- barium metatantalate (BaTa2O6) (C2/m, monoclinic): r2SCAN phonon free energy F_ph(50 K) 65 meV atom⁻¹, phonon free energy F_ph(100 K) 62 meV atom⁻¹, phonon free energy F_ph(200 K) 50 meV atom⁻¹, phonon free energy F_ph(298 K) 30 meV atom⁻¹, phonon free energy F_ph(600 K) -66 meV atom⁻¹, phonon free energy F_ph(1000 K) -250 meV atom⁻¹
- dolomite-type BaSn(BO3)2: HSE06 clamped-ion dielectric permittivity ε(∞) 2.95, index of refraction 1.72, birefringence 0.098, reflectivity below the band gap 0.070, electronic polarizability 12.1 Å³ per formula unit
- ScSi deposited on Si(100), with Y segregation: r2SCAN with HSE06 band edges (remark: this method failed its lab check) Schottky barrier height for electrons 0.27 eV, Schottky barrier height for holes 0.85 eV
- Lu5GaS9 (P-1), N on S's site, site 2i at 0.48 0.33 0.04: r2SCAN with HSE06 band edges unpaired electron count at charge +2 1, unpaired electron count at charge +1 0.00, unpaired electron count at charge 0 1, unpaired electron count at charge -1 0.00
- Zr6OS (R-3, rhombohedral): r2SCAN absolute value of eQV_zz/h at the oxygen nucleus 0.153 MHz, highest nuclear quadrupole resonance frequency of oxygen 0.046 MHz, EFG tensor eigenvalue V_zz for S -0.80 ×10²¹ V/m², (V_xx − V_yy)/V_zz at the S site 0.00, absolute value of eQV_zz/h at the sulfur nucleus 1.34 MHz, highest nuclear quadrupole resonance frequency of sulfur 0.668 MHz
- tetragonal V8N(100) deposited on trigonal SrMg2N2(10-11): r2SCAN+rVV10 minimum distance across the interface d_min 1.82 Å, interfacial dipole energy 3.19 eV
- rutile nickel(II) fluoride: r2SCAN+U maximum local magnetic moment 1.75 μ_B, net magnetization 0.00 T, ferromagnetic stabilization energy relative to the lowest competing magnetic order -20 meV per magnetic atom [lab value: ordered moment 1.96 μB (rutile with small orthorhombic distortion below TN, single crystal, for Ni, 10 K, high-energy nonresonant magnetic x-ray diffraction)]
- K2AgCaBr5 (Cmc2_1, orthorhombic): r2SCAN+rVV10 square root of the per-axis mean-square displacement (MSD) of K at 298 K 0.180 Å, square root of the per-axis mean-square displacement (MSD) of Ag at 298 K 0.280 Å, square root of the per-axis mean-square displacement (MSD) of Ca at 298 K 0.141 Å, square root of the per-axis mean-square displacement (MSD) of Br at 298 K 0.161 Å
- AcSc7In8F48 (R-3): PBEsol magnetic moment per atom 0.00 Bohr magnetons per atom
- TiTa6Nb5 (Immm, orthorhombic): r2SCAN minimum Ta–Nb interatomic distance 2.82 Å, NN Nb–Nb separation 2.83 Å, minimum Ti–Ta interatomic distance 2.86 Å
- DyTiO3Cl (C2/m), at 600 K: r2SCAN 50% quantile of the κ_L-weighted phonon frequency distribution 59 cm^-1, 90% quantile of the κ_L-weighted phonon frequency distribution 361 cm^-1
- cubic TiN(100) deposited on cubic LaPd3(110), coincidence cell 4: r2SCAN+rVV10 work of separation W_sep 2.17 J/m^2, minimum distance across the interface d_min 2.10 Å, contact potential difference Φ(TiN) − Φ(LaPd3) -1.31 eV
- CrAu8Ag2 (P-1, triclinic): r2SCAN (remark: not the ground state) density of electronic states g(E) within roughly 0.4 eV on either side of the Fermi level 0.315 states/eV per atom, spin polarization near E_F 14.23 %, maximum local spin moment 3.889 μ_B
- RhGeS (P2_1, monoclinic): r2SCAN highest longitudinal piezoelectric constant e 0.21 C/m2, piezoelectric coefficient d_33 maximized over crystal orientation 0.9 pC/N, max. piezo charge constant d (shear mode) 2.0 pC/N, magnitude of d_h 0.5 pC/N, longitudinal g_max 3.5 mV m/N, maximum k_t² 0.1 %
- Ba4PHS2 (Imma, orthorhombic): r2SCAN+rVV10 formation energy per atom -1.69 eV atom⁻¹
- Sc6GaTe5 (C2/m): r2SCAN+rVV10 plasma energy 3.34 eV, v_F,rms 4.40 ×10⁵ m/s, ρ_0λ product 20.1 ×10⁻¹⁶ Ω m², lowest plasma frequency ω_p 3.18 eV, largest principal value of ω_p 3.41 eV, ρ_0λ along the best axis 18.8 ×10⁻¹⁶ Ω m²
- La2YMg6 (P6/mmm): r2SCAN resistivity–mean free path product along the worst axis 26.1 ×10⁻¹⁶ Ω m²
- kuksite (Pb3Zn3(TeO6)(PO4)2): r2SCAN highest thickness-shear piezoelectric coupling K² 4.3 %, highest e_31,f under substrate clamping 0.88 C/m2, largest piezoelectric energy harvesting (PEH) figure of merit 3.9 GPa
- VMn2Pd6 (Fmmm): r2SCAN EFG tensor eigenvalue V_zz for V -1.40 ×10²¹ V/m², (V_xx − V_yy)/V_zz at the V site 0.90, absolute value of eQV_zz/h at the vanadium nucleus 1.76 MHz, highest nuclear quadrupole resonance frequency of vanadium 0.345 MHz, EFG tensor eigenvalue V_zz for Mn -1.67 ×10²¹ V/m², (V_xx − V_yy)/V_zz at the Mn site 0.15
- LaAl(BO3)2 (R-3, rhombohedral), evaluated at temperature T = 300 K: r2SCAN cubic-to-harmonic force ratio in percent at classical thermal displacements 13, Γ_4ph as a percentage of Γ_total for heat-carrying phonons 11, percentage contribution of tunneling to thermal conductivity 8
- Gd2Mo3O12 (P-421m): r2SCAN O 2p orbital occupancy per atom 4.7, VBM-referenced center of mass of the occupied O 2p partial DOS -1.80 eV
- Y2Rh5B2Sb (P4/mbm): r2SCAN average volume of yttrium atoms by Bader partitioning 13.2 Å^3, average volume of rhodium atoms by Bader partitioning 17.2 Å^3, average volume of boron atoms by Bader partitioning 8.5 Å^3, average volume of antimony atoms by Bader partitioning 19.3 Å^3
- Ca4SbCl5 (Immm, orthorhombic): PBEsol formation energy per atom -2.07 eV atom⁻¹
- RbMgSn (C2/m, monoclinic): r2SCAN EFG tensor eigenvalue V_zz for Rb -1.37 ×10²¹ V/m², (V_xx − V_yy)/V_zz at the Rb site 0.84, absolute value of eQV_zz/h at the rubidium nucleus 4.43 MHz, highest nuclear quadrupole resonance frequency of rubidium 2.46 MHz, EFG tensor eigenvalue V_zz for Mg 1.79 ×10²¹ V/m², (V_xx − V_yy)/V_zz at the Mg site 0.45
- Cs2Ce2SnSe6 (C2/m, monoclinic): r2SCAN+rVV10 average volume of cesium atoms by Bader partitioning 39.2 Å^3, average volume of cerium atoms by Bader partitioning 19.8 Å^3, average volume of tin atoms by Bader partitioning 23.7 Å^3, average volume of selenium atoms by Bader partitioning 38.4 Å^3
- ordered Fe3Sn0.5Ge0.5 (P4/mmm, tetragonal): r2SCAN magnetic moment per atom 1.95 Bohr magnetons per atom
- FrLiCm2O4 (Cmcm): r2SCAN energy above the convex hull 0.0 meV atom⁻¹, density ρ 9.76 g/cm^3, total magnetic moment 0.00 μB per formula unit, formation energy per atom including spin-orbit coupling -2.775 eV atom⁻¹
- Nb6GaPt (Pm-3, cubic): PET-OMAD-S (machine-learned potential) V/N 16.9 Å³ per atom
- SrIn4 (I4/mmm, tetragonal): r2SCAN interband imaginary permittivity ε″ at 3 eV 15, interband imaginary permittivity ε″ at 5 eV 3.2
- WMoS4 (P-3m1): r2SCAN+rVV10 average on-site force constant of W 447 N/m, average on-site force constant of Mo 423 N/m, average on-site force constant of S 219 N/m
- potassium diiodoaurate (KAuI2) (R-3m, rhombohedral): r2SCAN+rVV10 absolute value of eQV_zz/h at the iodine nucleus 804 MHz, highest nuclear quadrupole resonance frequency of iodine 241 MHz
- MnV3O8 (Cm), at 600 K: r2SCAN+U lattice thermal conductivity 2.6 W m⁻¹ K⁻¹, isotopically pure lattice thermal conductivity 2.6 W m⁻¹ K⁻¹, polycrystalline lattice thermal conductivity (100 nm grain size) 2.2 W m⁻¹ K⁻¹, lattice component of thermal diffusivity 0.79 mm²/s, constant-volume heat capacity 3.30 MJ/(m³ K), C_v-weighted anharmonic phonon linewidth as % of frequency 7.4